DFT results

formula, symmetry, system, theory, result, experiment
IrGe₄, "P3₁21, trigonal", -, DFT-r2SCAN, percentage lattice strain Δa/a at 1% volume dilatation 0.35; linear strain along c (%) per 1% increase in volume 0.30, -
Rb2K2ZnP2, R-3m, -, r²SCAN+rVV10 shifted to the HSE06 gap, index of refraction at 589 nm for light polarized perpendicular to the c-axis 2.28; refractive index n in the crystallographic c direction at λ = 589 nm 3.00, -
Ir₃RhTi₄, "I4/mmm, tetragonal", -, DFT-r2SCAN, closest Ti–Ir contact distance 2.68 angstrom; closest Ti–Rh contact distance 2.69 angstrom, -
Au₅NbZr₆, "Cmmm, orthorhombic", -, DFT-r2SCAN, computed SOC-corrected band gap 0.00 eV, -
Al₅Bi₃O₁₂, "Ia3̄d, cubic", Ti substitutional on Bi, "r²SCAN, against HSE06's band edges", depth of the donor charge transition level from the CBM 2.19 eV; acceptor ionisation energy (EA − EV) 3.30 eV; deepest defect level measured from the nearest band edge 2.17 eV, -
Zr₁₆ScBi₁₅O₅₆, "R3̄m, rhombohedral", -, DFT-HSE06, computed band-gap energy 4.00 eV, -
NbCuO₃F, "P1̄, triclinic", "inner-shell 1s electrons of O atoms, reference: IrO2, in space group 136", DFT-r2SCAN, initial-state shift -2.65 eV, -
Zn₄NiBa, "Immm, orthorhombic", -, DFT-r2SCAN, ρλ along the worst axis 36.6 ×10⁻¹⁶ Ω m², -
baddeleyite-type TiO2, P21/c, -, DFT-HSE06, computed min. direct gap 3.87 eV, "TiO2 (anatase, I41/amd): smallest direct gap = 3.98 eV (experiment quoted from earlier work)"
SrNiC2, Amm2, -, r²SCAN shifted to the HSE06 gap, refractive index na at 589 nm 4.01; RI at 589 nm (along b) 4.81; refractive index n in the crystallographic c direction at λ = 589 nm 4.99, -
PdIrO₂, "R3̄m, rhombohedral", -, HISS+SOC, computed band-gap energy 0.00 eV, -
CaZnS₂O₈, "C2/m, monoclinic", -, DFT-r2SCAN, closest S–O contact distance 1.46 angstrom; closest Zn–O contact distance 2.00 angstrom; closest Ca–O contact distance 2.36 angstrom, -